formula, symmetry, method, average volume per atom [A^3/atom], experimental value
Pt3Mg, Pm-3m, r2SCAN+rVV10, 15.1, Pt3Mg (P4/mmm): volume = 14.00 Å³/atom (diffraction)